First-principles data

* Ba3Sr5Mo8O24 (space group P222): r2SCAN+U hole effective mass along the c axis 1.1 m_0, mh* (∥ b) 1.1 m_0
* Ge1 Na2 S4 Zn1 (space group I-4): r²SCAN formation energy -0.99 eV/atom
* Gd2BiO2(001)/ditungsten boride (001) junction: r2SCAN+rVV10 W_sep 3.73 J m⁻², minimum interfacial distance 2.90 angstrom, contact potential -0.10 eV
* Au1 Ni2 (space group Fd-3m): r²SCAN volume 12.7 Å3/atom
* Ag1 Cl6 Na2 Sb1 (space group R3): r2SCAN+rVV10 principal component of the electric field gradient at the silver site 0.45 ×10²¹ V/m², Ag-site field-gradient asymmetry parameter 0.00, principal component of the electric field gradient at the antimony site 0.24 ×10²¹ V/m², Sb-site field-gradient asymmetry parameter 0.00, magnitude of the Sb quadrupole coupling constant 3.19 MHz, Sb NQR frequency ν_NQR (highest line) 0.958 MHz
* CdBeS2 (space group I-42d), S vacancy: DD-RSH-CAM transition level (+2/0) above Ev 1.90 eV, transition level (+2/0) below Ec 2.16 eV
* Co1 O2 Pt1 (space group R-3m): optB88-vdW volume 10.5 Å3/atom
* La2 Ni1 Sn6 (space group Amm2): PBEsol+DMFT at 600 K with a fixed double counting magnetic-ion character at the poorer band edge in DMFT, set to 0 if gapless or if a wide band determines the gap 0.00 %
* hafnium carbide (100)/magnesium antimonide (0001) junction: r2SCAN+rVV10 minimum interfacial distance 2.13 angstrom, interfacial dipole 1.46 eV
* L12 CrPt3 (space group Pm-3m): LDA density of electronic states g(E) within roughly 0.4 eV on either side of the Fermi level 1.063 states/eV per atom, spin polarisation in the vicinity of the Fermi level 59.76 %, max. atomic spin moment ms 2.551 μ_B, magnetocrystalline anisotropy energy E_MCA (positive favors an easy axis) 0.000 meV per atom, uniaxial magnetocrystalline anisotropy constant Ku (positive for easy axis) 0.000 MJ/m³, mL (most magnetic element) 0.103 μ_B [experimental value: ordered moment = 2.22 μB (for Cr, 300 K, ordered alloy)]
* gallium(II) sulfide (GaS) (space group R-3m), -1.5% [0001] uniaxial strain: r2SCAN+rVV10 volume 21.4 Å3/atom [experimental value: unstrained GaS (P63/mmc): volume = 21.57 Å³/atom (diffraction)]
* Li3 Pb1 (space group Fm-3m): r²SCAN C11 35.4 GPa, C12 23.4 GPa, C44 33.8 GPa